DFT results

1. pyrochlore Sn2Ta2O7: r²SCAN enthalpy of formation -2.36 eV/atom
2. tetragonal Cl3 K1 Ni1 in I4/mcm: r2SCAN+U+rVV10 fit to orders spin-wave bandwidth (total-energy mapping method) 116 meV, Curie-Weiss temperature from energy mapping -510 K, spin-wave velocity vsw from exchange constants fitted to different magnetic orders 52.9 km/s
3. Hg(SCN)Cl in Pnma: r2SCAN+D4 lowest optical phonon frequency 22 cm⁻¹, highest zone-centre vibrational frequency including the LO shift 2155 cm⁻¹, total hyperbolic bandwidth 137 cm⁻¹, frequency of the softest polar mode 28 cm⁻¹
4. cubic InP in F-43m, -0.5% equibiaxial strain in (001): PBEsol on HSE06 bands+SOC electron mobility averaged over all directions at 300 K 3727 cm² V⁻¹ s⁻¹, directionally averaged electron mobility in the plane of the applied strain at T = 300 K 3729 cm² V⁻¹ s⁻¹, out-of-plane electron mobility at 300 K under in-plane strain 3724 cm² V⁻¹ s⁻¹, 300 K hole mobility μp, avg. over crystal directions 184.8 cm² V⁻¹ s⁻¹, average hole mobility in the strained plane at 300 K 194.3 cm² V⁻¹ s⁻¹, hole mobility μh normal to the plane of strain at 300 K 165.9 cm² V⁻¹ s⁻¹; vs experimental value: unstrained InP (F-43m): electron mobility 5400 cm²/(V s) (300 K, handbook's upper value for pure samples), hole mobility 200 cm²/(V s) (300 K, handbook's upper value for pure samples)